At the HSE06 hybrid DFT level, CdZn<sub>3</sub>O<sub>4</sub> in #115 ((001) biaxial strain, ε = -1.5%) shows a theoretical minimum vertical band gap of 1.786 eV, a median photon energy of the optical transitions of 9.328 eV, a strain energy of 1.874 meV/atom and a mean in-plane stress σ<sub>∥</sub> (positive = tensile) of -1.447 GPa. In experiments on CdZn3O4 (alloy, P63mc), the band gap is 2.46 eV (film, near-band-edge luminescence). At the r²SCAN with HSE06 band edges level, F on S's site in Ca5SeS4 in C2/m (site 4i at 0.4 0 0.1, in the growth that favours it most) shows a ΔH<sub>f</sub> (E<sub>F</sub> = E<sub>VBM</sub> + E<sub>g</sub>/2) of -0.33 eV. According to r²SCAN+rVV10 and r²SCAN, α-PbO in P4/nmm has a conduction-band Fröhlich electron–phonon coupling constant of 0.900, a polaron binding energy for electrons of 50 meV, a polaron effective mass m*<sub>p</sub> (electron) of 0.39 mₑ, a valence-band Fröhlich constant of 3.06, a hole polaron binding energy of 174 meV and an average LO phonon energy of 54 meV. According to r2SCAN meta-GGA, Ba<sub>3</sub>Fe<sub>4</sub>Zn<sub>2</sub>As<sub>4</sub>P<sub>2</sub> in #107 has a maximum atomic magnetic moment μ<sub>max</sub> of 2.90 Bohr magnetons, a μ<sub>0M</sub> of 0.00 T, a spin polarization ratio at the Fermi energy (absolute value) of 0.00 % and a magnetic energy difference ΔE = E<sub>other</sub> − E<sub>FM</sub> (lowest-energy other order) of -303.5 meV per magnetic atom.